Computed values

Calculations on platinum in Cmcm with SG4 yield a near-Fermi-level density of states (DOS, window half-width ≈ 0.2 eV) of 1.791 states/eV per atom and a mean Fermi speed of 3.912 10⁵ m/s.
Calculations on LaPd3B in P4mm with r²SCAN yield a 2p-projected electron count per B site in the occupied bands of 2.4 and an occupied B 2p band center relative to the Fermi level of -3.82 eV.
With r²SCAN+rVV10, we obtain for LiBaAs in P$\bar{6}$m2 a formation enthalpy of -1.15 eV atom⁻¹.
Calculations on ordered Si$_{0.5}$Ge$_{0.5}$ in Pmma (at 3 GPa) with r²SCAN yield a lattice constant a of 3.879 Å, a b-axis lattice constant of 3.885 Å, a lattice constant c of 5.480 Å, a mass per unit volume of 4.051 g/cm^3, a mean nearest-neighbour distance of 2.359 Å and a shortest Ge–neighbor distance in the first coordination shell of 2.375 Å.
Calculations on a (11$\bar{2}$0) slab of ordered AlP$_{0.4}$Sb$_{0.6}$ in R3m (8.3 Å film) with LDA (remark: doubtful: it includes the strain energy of another functional's geometry) yield a γ$_{surf}$ of 0.70 J m⁻².
Calculations on FrCs$_3$H$_4$O$_4$ in P1 (P1 order with 45% unlike pairs) with r²SCAN yield an E − E(P1 order, 50% unlike pairs) of -0.177 meV atom⁻¹.
With r²SCAN+rVV10, we obtain for Ta$_2$VTe$_6$ in C2/m an absolute value of the nuclear quadrupole coupling constant of vanadium of 3.20 MHz and a frequency of the uppermost V NQR line of 0.631 MHz.
Calculations on a rhodium atom occupying a titanium lattice site (Rh$_{Ti}$) in rock-salt titanium(IV) carbide (1 in 16) with HSE yield a near-Fermi-level density of states (DOS, window half-width ≈ 0.4 eV) of 0.158 states/eV per atom.
Calculations on cuprous hydride in P6$_3$mc with HSE yield a lattice constant a of 2.866 Å and a lattice constant c of 4.565 Å. In the lab, CuH (P63mc) shows a = 2.89, c = 4.61 Å (wurtzite, X-ray and neutron diffraction).
With r²SCAN+rVV10, we obtain for V(CN$_2$)F in Cmcm a distance to the convex hull of 245 meV atom⁻¹, an E$_{coh}$ per atom of 5.66 eV atom⁻¹ and a mass per unit volume of 3.44 g/cm^3.
Calculations on FrTiI$_3$ in C2/m with r²SCAN+U+rVV10 shifted to the HSE06 gap yield a refractive index in the long-wavelength limit of 2.02, an electronic dielectric constant of 4.10, a refractive index at a wavelength of 589 nm of 2.12, a static electronic birefringence of 0.062, a birefringence at 589 nm of 0.144 and a photon energy at which the direct absorption coefficient reaches 1 μm⁻¹ of 2.55 eV.
With TM, we obtain for TaNbCo in Fmmm a theoretical energy band gap of 0.00 eV.
With r²SCAN, we obtain for orthorhombic diiron phosphide a V/N of 11.1 Å³/atom. When Fe2P (P-62m) is measured, the volume is 11.46 Å³/atom (295 K, diffraction).
Calculations on Ba$_3$Au$_4$Sn$_2$ in C2/m with r²SCAN yield a partial DOS of Ba 5d states at E$_F$ per eV and Ba atom of 0.48, a partial DOS of Au 5d states at E$_F$ per eV and Au atom of 0.11, a partial DOS of Sn 5s states at E$_F$ per eV and Sn atom of 0.035 and a partial DOS of Sn 5p states at E$_F$ per eV and Sn atom of 1.46.
Calculations on Sr$_3$Mg$_4$Si$_4$ in Immm with r²SCAN yield an EFG tensor eigenvalue V$_{zz}$ for Mg of -0.51 ×10²¹ V/m², a Mg quadrupolar asymmetry parameter η$_Q$ of 0.81, an absolute value of the nuclear quadrupole coupling constant of magnesium of 2.44 MHz and a frequency of the uppermost Mg NQR line of 0.666 MHz.
Calculations on Ba$_4$Ti$_2$IrO$_{10}$ in Cmce with HSE yield a theoretical energy band gap of 1.57 eV.